Task: estimate the r2SCAN with spin–orbit coupling result for electrons in rock-salt PbSe in Fm-3m (remark: The undoped crystal's own electrons and holes change the coefficient by 10 μV/K or more up to 10¹⁸ per cm³ at 300 K, up to 10¹⁹ at 600 K and up to 10¹⁹ at 900 K, and the second set's often at heavier doping and lower temperature too. Those values hang on the gap, and on giving electrons and holes the same relaxation time. r2SCAN usually makes a gap too narrow. HSE06 gives these bands a gap of 0.14 eV).
Answer: S at carrier concentration 1e+18 cm⁻³ and T = 600 K -41 uV/K, S at carrier concentration 1e+19 cm⁻³ and T = 600 K -162 uV/K and S at carrier concentration 1e+20 cm⁻³ and T = 600 K -102 uV/K

Task: estimate the r2SCAN+U+rVV10 result for KMgNiCl6 in C2.
Answer: electron effective mass along b 2.1 m_0

Task: estimate the HSE06+BSE result for Al2O3 in Pnma.
Answer: E_b^exc of the direct-exciton ground state 0.889 eV, optical gap (lowest bright exciton) 4.646 eV and n(589 nm) with excitonic effects 1.685
When Al2O3 (R-3c) is measured, the exciton binding is 0.13 eV (from a model of the critical points, by vacuum ultraviolet spectroscopy). When Al2O3 (sapphire, R-3c) is measured, the refractive index is 1.76 (birefringent).

Task: estimate the r2SCAN+rVV10 result for tetragonal Pu2RbBr5 in I4/mcm.
Answer: magnetic moment per atom 1.5 μB per atom